According to r2SCAN+rVV10, AgCd2InSe4 (space group I-42m) has an In quadrupolar coupling constant CQ (absolute value) of 10.7 MHz, a highest nuclear quadrupole resonance frequency of indium of 1.79 MHz, a main component Vzz of the EFG tensor at Se of 11.6 ×10²¹ V/m² and an EFG asymmetry parameter η at the Se site of 0.68.
According to r2SCAN+rVV10, cubic PrB6 (111) deposited on hexagonal Ti (0001) has a work of separation (WoS) of 4.14 J/m², a shortest interatomic distance across the interface of 2.39 angstrom and a ΔΦ (film relative to the substrate) of -0.630 eV.
According to r2SCAN with HSE06 band edges, the PtSn/6H-SiC (000-1) interface (remark: this method failed its lab check) has an n-type barrier height of 0.91 eV and a p-type barrier height of 2.00 eV.
At the DFT-r2SCAN level, TiFe5Co6 (space group Cmmm) shows a plasma energy of 4.30 eV, a √⟨v_F²⟩ of 4.49 ×10⁵ m/s, a bulk resistivity × electron mean free path of 13.1 ×10⁻¹⁶ Ω m², a ħω_p,min of 4.18 eV, a ħω_p (max) of 4.51 eV and a product of bulk resistivity and mean free path (ρ0λ) along the optimal axis of 12.5 ×10⁻¹⁶ Ω m².
At the SevenNet-0 (machine-learned potential) level, chalcopyrite CuInSe2 (space group I-42d) shows a mean atomic volume of 25 Å3/atom. In experiments on CuInSe2 (I-42d), the volume is 24.26 Å³/atom (diffraction).
At the r2SCAN+rVV10 shifted to the HSE06 gap level, NaGeVS3 (space group P2_1/m) shows a calculated absorption threshold measured from the band-gap energy of 0.14 eV, a direct absorption edge (α = 10 μm⁻¹) of 1.31 eV, a direct contribution to the absorption coefficient at 589 nm of 16 per μm and a theoretical maximum power conversion efficiency of a 0.5 μm thick solar cell from direct absorption of 28.0 %.
According to DFT-HSE06, ferrous pseudobrookite (iron dititanate) has a maximum local moment m_max of 3.41 μB, a μ_0M_s of 0.00 T and a ferromagnetic stabilization energy relative to the lowest competing magnetic order of -15 meV per magnetic atom.
At the r2SCAN+rVV10 shifted to the HSE06 gap level, RbNaSn2Br6 (space group R3) shows a calculated absorption threshold measured from the band-gap energy of 0.08 eV, a direct absorption edge (α = 10 μm⁻¹) of 2.93 eV, a direct contribution to the absorption coefficient at 589 nm of 0.00 per μm and a theoretical maximum power conversion efficiency of a 0.5 μm thick solar cell from direct absorption of 14.4 %.
According to BEEF-vdW, Al2GeSe (space group I-42d) (under an applied pressure of 4 GPa) has a mean atomic volume of 23 Å3/atom.
According to PET-OMAD-S (machine-learned potential), MgPd8 (space group I4/mmm) has a mean atomic volume of 15 Å3/atom.
According to MACE-MPA-0 (machine-learned potential), Co2Ni2GePb (space group P4mm) (remark: doubtful: the cell is unstable against strain in DFT) has an elastic modulus C11 of 142.6 GPa, an elastic modulus C12 of 103.1 GPa, an elastic modulus C13 of 112.0 GPa, an elastic modulus C33 of 139.7 GPa and an elastic modulus C44 of -53.14 GPa.
At the DFT-r2SCAN level, Eu2HoTaO6 (space group P2_1/c) shows a B0 of 156 GPa.
At the DFT-HSE06 level, RbLuTe2 (space group R-3m) (on the lattice of CsLuTe2) shows a calculated direct band gap of 2.512 eV.
At the DFT-r2SCAN level, LaMgCu2Ge2 (space group P-3m1) shows a main component Vzz of the EFG tensor at Ge of 4.89 ×10²¹ V/m², an EFG asymmetry parameter η at the Ge site of 0.00, a Ge quadrupolar coupling constant CQ (absolute value) of 23.2 MHz and a highest nuclear quadrupole resonance frequency of germanium of 3.86 MHz.
At the DFT-r2SCAN level, Mo3Mn8Ir (space group P3m1) shows a ⟨V_Bader⟩(Mo) of 15.7 Å³, a ⟨V_Bader⟩(Mn) of 11.4 Å³ and a ⟨V_Bader⟩(Ir) of 20.1 Å³.
At the HSE06 + spin-orbit coupling level, n-type conduction in C8H8O4Zn (space group P-1) shows a thermopower at room temperature for a doping level of 1e+18 cm⁻³ of -551 μV/K, a thermopower at room temperature for a doping level of 1e+19 cm⁻³ of -354 μV/K, a thermopower at room temperature for a doping level of 1e+20 cm⁻³ of -164 μV/K and a thermopower at room temperature for a doping level of 1e+21 cm⁻³ of -23 μV/K.